Values from experiment

Q: What unit cell volume has been measured for CaC2 (C11, CaC2 type, I4/mmm, 6 atoms per cell, form stable below 480 C)?
A: 95.4 Å³, or 15.90 Å³ per atom.

Q: What unit cell volume has been measured for FeSn (P6/mmm, Z = 3, diffraction)?
A: 108.9 Å³, or 18.15 Å³ per atom.